First-principles data

## triclinic BiIn24Al7N32 in P1
HSEsol results
magnetization M: 0.0 Bohr magnetons per atom

## rhombohedral Ba2Zr7O16 in R-3, Dy dopant on a Ba site (DyBa), defect formation energy minimized over growth conditions
r2SCAN with HSE06 band edges results
formation energy at the VBM for charge state +1: -4.54 eV

## orthorhombic Ti3MoSi4 in Cmc21, neutral Mo vacancy defect (VMo), periodic cell with 32 atoms
vdW-DF-C09 results
near-Fermi-level density of states (DOS, window half-width ≈ 0.4 eV): 0.502 states/eV per atom

## tetragonal PdBi2
r2SCAN+rVV10 results
compression modulus: 62 GPa

## a-ZrO2/CoRu interface
r2SCAN with HSE06 band edges results
remark: a learned potential made the glass; doubtful
p-type Schottky barrier height: 3.394 eV

## CoMn(PO4)2 in P21/m
r2SCAN+U results
E_f: -2.1 eV atom⁻¹

## LiSrAs in P63/mmc
SOGGA11 results
c13: 20.90 GPa
c33: 64.99 GPa
c44: 33.93 GPa
median of the optical transition energies: 3.550 eV
Poisson's ratio (Voigt–Reuss–Hill average): 0.178
longitudinal sound velocity v_l (polycrystalline): 4.793 km s⁻¹

## tetragonal YSc4Pd5 in P4/mmm
r2SCAN results
energy below which phonons contribute half of the electrical resistivity at 77 K: 8.9 meV

## monoclinic Li10BaLa4Al4SiO20 in Cm
an estimate of Ce³⁺'s light (PBEsol ΔSCF and a learned potential's force constants, scaled to measurement) results
estimated E_em (Ce³⁺, 5d→4f): 2.85 eV

## Ga2O3 glass, Nb dopant on a Ga site (NbGa), avg. over sites
HSE06 results
remark: this method missed its lab check; a learned potential made the glass
vertical level position in the gap measured from E_V, charge change +1 to +2: 2.04 eV
vertical charge transition level below the CBM, charge +1 to +2: 1.71 eV
vertical level position in the gap measured from E_V, charge change 0 to +1: 1.92 eV
vertical charge transition level below the CBM, charge 0 to +1: 1.86 eV

## monoclinic C15H11ClO4 in P21
r2SCAN+rVV10 results
calculated E_g (direct): 2.91 eV

## monoclinic Ag2CdSnSe2S2 in C2
r2SCAN+rVV10 results
calculated E_g (direct): 0.40 eV
calculated band gap including spin-orbit coupling: 0.38 eV

## orthorhombic BeSiAsP in Pmm2, temperature: 300
Boltzmann equation in PET-MAD, on a structure that the potential relaxed and DFT didn't results
isotropic average of the lattice thermal conductivity κ_l at 300 K from MLP-based BTE calculations: 120.36 W m-1 K-1
κ_L along the highest-κ_L direction (BTE, MLIP, 300 K): 144.91 W m-1 K-1
lattice contribution to the thermal conductivity at 300 K, minimized over direction (Boltzmann equation, ML interatomic potential): 85.34 W m-1 K-1
κ_L anisotropy (max/min) at 300 K from the phonon BTE with an ML potential: 1.70
isotopically pure mean κ_L at 300 K (MLIP, BTE): 121.60 W m-1 K-1
mode-averaged relative phonon linewidth ⟨Γ/ω⟩ (MLFF + BTE, 300 K): 0.30 %

## cubic CuReO4 (110) surface in P-43m
r2SCAN+U+rVV10 results
γ_surf: 0.4 J m⁻²

## orthorhombic CuNi4Se5 in Pmmn
r2SCAN+rVV10 results
crystallographic density D_x: 6.95 g/cm3
E_hull (compound itself excluded from the hull): 32 meV/atom
E_coh: 4.03 eV atom⁻¹
density of states at the Fermi level: 0.34 per eV per atom

## tetragonal ordered PbZr0.5Ti0.5O3 in P4mm, Co dopant on a Zr site (CoZr)
HSE06 results
E(-/2-) - E_VBM: 1.25 eV
E_CBM - E(-/2-): 2.22 eV

## tetragonal YSc5Zn4 in P4/mmm
r2SCAN results
mean Bader charge on yttrium atoms: 0.49 e
mean Bader charge on scandium atoms: 1.14 e
mean Bader charge on zinc atoms: -1.54 e

## tetragonal Ta2Co2AlSb in I-42d
HSE06+SOC results
600 K intrinsic carrier concentration: 4.8e+14 cm⁻³
900 K intrinsic carrier concentration: 8.9e+16 cm⁻³

## tetragonal MnCo2Pt9 in P4/mmm
AM05 results
near-Fermi-level density of states (DOS, window half-width ≈ 0.4 eV): 1.222 states/eV per atom
degree of spin polarisation around E_F: -32.84 %
largest local spin magnetic moment μ_spin: 3.690 μ_B

## monoclinic LaAuS2 (010) surface in C2/m, 6.9 Å thin film
HSE03 results
surface ionisation energy: 5.2 eV

## LiRh4In5 in C2/m, (010) surface
r2SCAN+rVV10 results
WF: 4.4 eV

## monoclinic SrTaO2N in Pc
r2SCAN results
electron effective mass along b: 0.33 m₀
electron mass parallel to the a-axis: 0.39 m₀
effective electron mass along c*: 3.7 m₀

## silver(100) [Fm-3m] grown on boron phosphide (100) [F-43m]
r2SCAN+rVV10 results
shortest film–substrate distance: 2.37 Å
interface dipole: -1.11 eV

## TlIn2AlF6 in P-1
r2SCAN results
atomic volume: 17 Å3/atom